First-principles data

With r2SCAN+D3(BJ), we obtain for hexagonal H [P6_3/mmc] (at 1 GPa) (remark: doubtful: two programs disagree under rVV10) a volume of 9 Å³/atom.
With DFT (r2SCAN), we obtain for orthorhombic YIn2N3 [Cmc2_1] a volume of 16 Å³/atom.
Calculations on orthorhombic MoV3C4 [Pmm2] with GFN1-xTB (tight binding) yield a volume of 11 Å³/atom.
With DFT (PBEsol), we obtain for cubic ScMoFe4 [F-43m] a volume of 13 Å³/atom.
With MACE-MPA-0 (machine-learned potential), we obtain for Pb3S2Te [P-3m1] (P-3m1 order with 17% unlike pairs) a volume of 30 Å³/atom.
Calculations on monoclinic PbAcO2F [P2_1/m] with DFT (r2SCAN) yield a volume of 22 Å³/atom.
Calculations on orthorhombic Pt2Al [Pmma] (-1% biaxial strain in the (100) plane) with MEAM (force field) yield a volume of 14 Å³/atom.
With r2SCAN+rVV10, we obtain for cubic Cs2AgInCl6 a volume of 28 Å³/atom. Experimentally, it has a volume of 28.68 Å³/atom (213 K, diffraction).
Calculations on monoclinic CuAlSeTe [Cc] with PET-OMAD-S (machine-learned potential) yield a volume of 24 Å³/atom.
With DFT (PBEsol), we obtain for Sn3Si3C8 [R3m] (at 4.5 GPa) a volume of 12 Å³/atom.
Calculations on monoclinic NaSmP2S6 [P2_1/c] with r2SCANh yield a volume of 22 Å³/atom. Experiment gives it a volume of 21.80 Å³/atom (diffraction).
Calculations on hexagonal Sc3NiAl3Ge2 [P-62m] with DFT (r2SCAN) yield a volume of 17 Å³/atom.
With rev-vdW-DF2, we obtain for Mg3Hf4Zr2 [P-1] (remark: doubtful: the cell isn't fully relaxed) a volume of 23 Å³/atom.
With DFT (r2SCAN), we obtain for orthorhombic Ni3Pt [Cmcm] a volume of 12 Å³/atom.
Calculations on orthorhombic ordered Rb0.5Na0.5AgCl2 [I222] with r2SCAN+rVV10 yield a volume of 26 Å³/atom.
Calculations on hexagonal Zr3GeC2 [P6_3/mmc] with DFT (r2SCAN) yield a volume of 15 Å³/atom.
Calculations on ZnMoN2 [P63/mmc] (+1.5% biaxial strain in the (10-10) plane) with AM05 yield a volume of 10 Å³/atom.
Calculations on orthorhombic CTe2 [Pbcn] with rVV10 yield a volume of 34 Å³/atom.
Calculations on hexagonal SrPd3In2 [P6_3/mmc] with DFT (r2SCAN) yield a volume of 21 Å³/atom.
With DFT (r2SCAN), we obtain for hexagonal CoPt3 [P-6m2] a volume of 14 Å³/atom. Experiment gives CoPt3 (Pm-3m) a volume of 14.06 Å³/atom (diffraction).
Calculations on tetragonal BaAu2ZnIn [I-4m2] with DFT (r2SCAN) yield a volume of 25 Å³/atom.
Calculations on Ni2B [Fddd] with DFT (r2SCAN) yield a volume of 9 Å³/atom. As measured, Ni2B (I4/mcm) has a volume of 8.82 Å³/atom (diffraction).
With DFT (PBEsol), we obtain for hexagonal TaP [P-6m2] a volume of 15 Å³/atom.
Calculations on tetragonal Y4AuZn [P4/mmm] with SCAN yield a volume of 27 Å³/atom.